DFT results

MgSe (Cmc2₁, No. 36) was studied in PBEsol, where its average linear thermal expansion coefficient at 300 K equals 3.794 10⁻⁶/K, its mean Gruneisen parameter ⟨γ⟩ (300 K) equals 0.374, its Cp (300 K) equals 46.06 J/(mol K) and its entropy at 298.15 K equals 66.94 J/(mol K). When MgSe (phase not stated) is measured, the standard entropy is 62.8 J/(mol K) (298 K). When MgSe (rock salt, Fm-3m) is measured, the heat capacity is 47.98 J/(mol K) (298 K).
HfTa₂Te₆ (C2/m, No. 12) was studied in r2SCAN+rVV10, where its energy above hull (E_hull) equals 41 meV atom⁻¹, its cohesion energy equals 4.84 eV per atom, its electronic density of states at the Fermi level N(EF) equals 0.51 per eV per atom, its γ_band equals 10.89 mJ/(mol K²), its volumetric mass density equals 8.53 g cm⁻³ and its formation energy with SOC equals -0.568 eV per atom.
Ga₃As₂Sb (P3m1, No. 156) was studied in r2SCAN, where its lowest q = 0 optical phonon frequency ν_opt (minus sign if imaginary) equals 44.02 cm⁻¹, its average linear thermal expansion coefficient at 300 K equals 6.522 10⁻⁶/K, its linear thermal expansion coefficient perpendicular to the c axis at 300 K equals 6.667 10⁻⁶/K, its CTE ∥ c at 300 K equals 6.232 10⁻⁶/K, its mean Gruneisen parameter ⟨γ⟩ (300 K) equals 0.794 and its Cp (300 K) equals 141.24 J/(mol K).
Within PBEsol+DMFT, 1T-NbS₂ (P3̄m1, No. 164) (+2.4% uniaxial strain along [1-100]) is found to have an electronic specific heat coefficient Cel/T of 5.469 mJ/(mol K²). As measured, unstrained NbS2 (2H, P63/mmc) has a Sommerfeld coefficient of 18 mJ/(mol K²) (approximate value).
La₃BiTe₂ (Immm, No. 71) was studied in r2SCAN+rVV10, where its energy above hull (E_hull) equals 0.0 meV atom⁻¹, its cohesion energy equals 5.05 eV per atom, its electronic density of states at the Fermi level N(EF) equals 0.55 per eV per atom, its γ_band equals 7.80 mJ/(mol K²), its volumetric mass density equals 7.04 g cm⁻³ and its formation energy with SOC equals -1.669 eV per atom.
Within PBEsol+DMFT, Pt₁₀NiPd (P2/m, No. 10) is found to have an electronic specific heat coefficient Cel/T of 38.54 mJ/(mol K²).
HfCr₂AlC₂ (P6₃/mmc, No. 194) was studied in PBEsol+DMFT, where its electronic specific heat coefficient Cel/T equals 35.142 mJ/(mol K²).
Ni₄PtAl₅ (P4/mmm, No. 123) was studied in PBEsol+DMFT, where its electronic specific heat coefficient Cel/T equals 9.75 mJ/(mol K²).
Sc₅Al (Cmmm, No. 65) was studied in r2SCAN, where its energy above hull (E_hull) equals 56 meV atom⁻¹, its cohesion energy equals 4.10 eV per atom, its electronic density of states at the Fermi level N(EF) equals 0.54 per eV per atom, its γ_band equals 7.68 mJ/(mol K²) and its volumetric mass density equals 3.03 g cm⁻³.
Within r2SCAN, MgMnSc4S8 (R3m) is found to have a heat capacity Cv at 50 K of 63 J/(mol K), a heat capacity Cv at 100 K of 172 J/(mol K), a heat capacity Cv at 200 K of 280 J/(mol K), a heat capacity Cv at 298 K of 315 J/(mol K), a heat capacity Cv at 600 K of 340 J/(mol K) and a heat capacity Cv at 1000 K of 346 J/(mol K).
CsCo₂P₂ (I4/mmm, No. 139) was studied in PBEsol+DMFT, where its electronic specific heat coefficient Cel/T equals 5.715 mJ/(mol K²).
Within r2SCAN, Cu₃Sn with gold occupying 3 out of 30 copper sites and indium occupying 2 out of 10 tin sites is found to have a reaction volume change ΔV/V0 (elements → compound) of -8.52 %, a formation enthalpy of -0.0139 eV/atom and an energy relative to the lowest-energy decomposition products of 0.046 eV/atom.
Pd₂NbAl (P4/mmm, No. 123) was studied in r2SCAN, where its heat capacity Cv at 50 K equals 25.6 J/(mol K), its heat capacity Cv at 100 K equals 60.4 J/(mol K), its heat capacity Cv at 200 K equals 85.6 J/(mol K), its heat capacity Cv at 298 K equals 92.8 J/(mol K), its heat capacity Cv at 600 K equals 98.0 J/(mol K) and its heat capacity Cv at 1000 K equals 99.2 J/(mol K).
Within r2SCAN, SrBi₂O₃(TeO₃) (R3, No. 146) is found to have a S_vib(50 K) of 41 J/(mol K), a S_vib(100 K) of 105 J/(mol K), a S_vib(200 K) of 212 J/(mol K), a S_vib(298 K) of 292 J/(mol K), a S_vib(600 K) of 451 J/(mol K) and a S_vib(1000 K) of 574 J/(mol K).
ordered Sc₂Te₂.₅S₀.₅ (C2/m, No. 12) was studied in r2SCAN+rVV10, where its energy above hull (E_hull) equals 108 meV atom⁻¹, its cohesion energy equals 4.71 eV per atom, its electronic density of states at the Fermi level N(EF) equals 0.19 per eV per atom, its γ_band equals 2.25 mJ/(mol K²), its volumetric mass density equals 5.11 g cm⁻³ and its formation energy with SOC equals -1.458 eV per atom.
CaYGe₂ (Amm2, No. 38) was studied in r2SCAN, where its energy above hull (E_hull) equals 45 meV atom⁻¹, its cohesion energy equals 4.31 eV per atom, its electronic density of states at the Fermi level N(EF) equals 0.54 per eV per atom, its γ_band equals 5.12 mJ/(mol K²) and its volumetric mass density equals 4.86 g cm⁻³.
CaCu₂Al₂ (I4/mmm, No. 139) was studied in r2SCAN, where its energy above hull (E_hull) equals 45 meV atom⁻¹, its cohesion energy equals 3.70 eV per atom, its electronic density of states at the Fermi level N(EF) equals 0.48 per eV per atom, its γ_band equals 5.60 mJ/(mol K²) and its volumetric mass density equals 4.15 g cm⁻³.
RuOF (P4₂/m, No. 84) was studied in r2SCAN, where its heat capacity Cv at 50 K equals 6.3 J/(mol K), its heat capacity Cv at 100 K equals 22.2 J/(mol K), its heat capacity Cv at 200 K equals 45.6 J/(mol K), its heat capacity Cv at 298 K equals 57.3 J/(mol K), its heat capacity Cv at 600 K equals 69.3 J/(mol K) and its heat capacity Cv at 1000 K equals 72.9 J/(mol K).
Within r2SCAN, BaPdAl₃ (Cmcm, No. 63) is found to have an energy above hull (E_hull) of 67 meV atom⁻¹, a cohesion energy of 3.88 eV per atom, an electronic density of states at the Fermi level N(EF) of 0.37 per eV per atom, a γ_band of 4.30 mJ/(mol K²) and a volumetric mass density of 4.83 g cm⁻³.
Within PBEsol+DMFT, the LaNiGe₃(100) surface (I4mm, No. 107) (6.6 Å film) is found to have an electronic specific heat coefficient Cel/T of 7.130 mJ/(mol K²).
Within r2SCAN, Sr₆GaRu₂O₁₂ (C2/m, No. 12) is found to have a heat capacity Cv at 50 K of 84 J/(mol K), a heat capacity Cv at 100 K of 218 J/(mol K), a heat capacity Cv at 200 K of 370 J/(mol K), a heat capacity Cv at 298 K of 437 J/(mol K), a heat capacity Cv at 600 K of 498 J/(mol K) and a heat capacity Cv at 1000 K of 514 J/(mol K).
Within r2SCAN+rVV10, Tl₃AgU₂S₆ (C2/m, No. 12) is found to have an energy above hull (E_hull) of 22 meV atom⁻¹, a cohesion energy of 4.49 eV per atom, an electronic density of states at the Fermi level N(EF) of 0.15 per eV per atom, a γ_band of 4.3 mJ/(mol K²), a volumetric mass density of 7.53 g cm⁻³ and a formation energy with SOC of -1.064 eV per atom.
TiSi₂ (Cmcm, No. 63) (on the lattice of ZrSi2) was studied in PBEsol+DMFT, where its electronic specific heat coefficient Cel/T equals 2.799 mJ/(mol K²). Experiment gives TiSi2 (Fddd) a Sommerfeld coefficient of 3.36 mJ/(mol K²) (from 1.6 to 22 K, from the heat capacity, on a single crystal).
Within r2SCAN, CaIrZnSn (Cmc2₁, No. 36) is found to have an energy above hull (E_hull) of 23 meV atom⁻¹, a cohesion energy of 4.01 eV per atom, an electronic density of states at the Fermi level N(EF) of 0.42 per eV per atom, a γ_band of 3.92 mJ/(mol K²), a volumetric mass density of 8.45 g cm⁻³ and a formation energy with SOC of -0.517 eV per atom.
La₃AuGeSe₇ (P6₃, No. 173) was studied in r2SCAN+rVV10, where its heat capacity Cv at 50 K equals 125 J/(mol K), its heat capacity Cv at 100 K equals 221 J/(mol K), its heat capacity Cv at 200 K equals 275 J/(mol K), its heat capacity Cv at 298 K equals 288 J/(mol K), its heat capacity Cv at 600 K equals 296 J/(mol K) and its heat capacity Cv at 1000 K equals 299 J/(mol K).
PdPt₂B (Pnma, No. 62) was studied in r2SCAN, where its energy above hull (E_hull) equals 5 meV atom⁻¹, its cohesion energy equals 5.66 eV per atom, its electronic density of states at the Fermi level N(EF) equals 0.40 per eV per atom, its γ_band equals 3.76 mJ/(mol K²), its volumetric mass density equals 15.97 g cm⁻³ and its formation energy with SOC equals -0.223 eV per atom.
Within PBEsol+DMFT, Mo₂O₂I₇Cl (P1, No. 1) is found to have an electronic specific heat coefficient Cel/T of 9.50 mJ/(mol K²).
Within PBEsol+DMFT, MgNbCo₂ (Fm3̄m, No. 225) is found to have an electronic specific heat coefficient Cel/T of 20.800 mJ/(mol K²).
Sr₂AuF₆ (Cmce, No. 64) was studied in r2SCAN, where its S_vib(50 K) equals 26.1 J/(mol K), its S_vib(100 K) equals 83.7 J/(mol K), its S_vib(200 K) equals 189.0 J/(mol K), its S_vib(298 K) equals 266.4 J/(mol K), its S_vib(600 K) equals 414.9 J/(mol K) and its S_vib(1000 K) equals 527.4 J/(mol K).
CoPtNiCuAl4 (I4mm) was studied in PBEsol+DMFT, where its electronic specific heat coefficient Cel/T equals 19.112 mJ/(mol K²).
Within r2SCAN, harmonic, at constant volume, Bi₂ZnO₆ (P4₂/mnm, No. 136) is found to have a constant-volume heat capacity at 298 K (r2SCAN, harmonic approximation) of 179.1 J/(mol K).
Fe₃W(PO₄)₆ (R3, No. 146) was studied in r2SCAN+U, where its energy above hull (E_hull) equals 83 meV atom⁻¹, its electronic density of states at the Fermi level N(EF) equals 0.18 per eV per atom, its γ_band equals 14.6 mJ/(mol K²), its volumetric mass density equals 3.36 g cm⁻³ and its density of states at the Fermi level with spin-orbit coupling equals 0.18 per eV per atom.